Calculated properties

We ran r2SCAN+rVV10 on C17H18O5 (C2) and found that its C–H nearest-neighbor distance is 1.08 Å, its C–O nearest-neighbor distance is 1.21 Å and its shortest C–C distance is 1.36 Å.
When V2MoO8 (Cmm2) (-1% uniaxial strain along [001]) is calculated with r²SCAN, the volume is 13.0 Å³/atom. In the lab, unstrained V2MoO8 (Cmm2) shows a volume of 13.18 Å³/atom (diffraction).
When Y2B4C (Pbam) is calculated with r²SCAN, the volume is 11.5 Å³/atom.
When NiMnLaP2 (I-4m2) is calculated with r²SCAN, the imaginary dielectric function ε2 (interband only) at 3 eV is 8.9 and the imaginary dielectric function ε2 (interband only) at 5 eV is 8.2.
When ScCdLiF6 (P-31c) is calculated with r²SCAN, the electron occupation of the 4d subshell per cadmium atom is 10, the cadmium 4d band centre (filled states only, valence band top at zero) is -4.28 eV, the electron occupation of the 3d subshell per scandium atom is 1.0, the scandium 3d band centre (filled states only, valence band top at zero) is -2.10 eV, the electron occupation of the 2p subshell per fluorine atom is 5.7 and the fluorine 2p band centre (filled states only, valence band top at zero) is -1.44 eV.
When a neutral V vacancy (6-fold site) in V3Ni4Si4 (Immm) (33-atom cell) is calculated with LDA, the electronic density of states near the Fermi level (within about 0.4 eV) is 0.821 states/eV per atom and the maximum spin magnetic moment on a single atom is 0.000 Bohr magnetons.
We ran HSE on Ca7SiN6 (Pbcn) and found that its calculated band gap is 2.88 eV.
We ran HSE on Be on B's site next to O on N's site in BN (F-43m) (remark: at or just beyond a band edge in HSE06) and found that its ε(0/2-) − Ev is 6.03 eV and its Ec − ε(0/2-) is -0.23 eV.
When Cu2ScLuO2Te2 (P4mm) is calculated with GGA-PBEsol, the lowest zone-center optical phonon frequency (negative if imaginary) is 48.57 cm-1.
We ran r²SCAN on CuEr2Ge4O12 (P-1) and found that its magnetic moment at the copper sites with 4f moments omitted is 0.71 Bohr magnetons.
When CrScCu2O4 (P-3m1) is calculated with r2SCAN+U, the Curie temperature (Tc) is 41 K, the TMF is 92 K, the Curie-Weiss temperature θCW is 92 K and the total magnon bandwidth W_mag is 24 meV.
When GaMo (P4/nmm) is calculated with r²SCAN, the electron occupation of the 4d subshell per molybdenum atom is 5.3, the centroid of the occupied Mo 4d PDOS (EF = 0) is -2.36 eV, the electron occupation of the 4s subshell per gallium atom is 1.0, the centroid of the occupied Ga 4s PDOS (EF = 0) is -6.69 eV, the electron occupation of the 4p subshell per gallium atom is 2.1 and the centroid of the occupied Ga 4p PDOS (EF = 0) is -3.71 eV.
We ran r²SCAN on V3Zn2C (P4132) and found that its small-sphere absorption in water over the 400–700 nm range is 14 μm²/μm³ and its small-sphere absorption in water over the 700–1350 nm range is 4.1 μm²/μm³.
We ran r²SCAN on Au2LaGe (P63/mmc) and found that its small-sphere absorption in water over the 400–700 nm range is 18 μm²/μm³ and its small-sphere absorption in water over the 700–1350 nm range is 6.1 μm²/μm³.
We ran GGA-PBEsol on Ta4TiHf (F-43m) and found that its lowest zone-center optical phonon frequency (negative if imaginary) is 25.74 cm-1.
When Ga2Cu3Pt4 (C2/m) is calculated with r²SCAN, the imaginary dielectric function ε2 (interband only) at 3 eV is 9.3 and the imaginary dielectric function ε2 (interband only) at 5 eV is 6.9.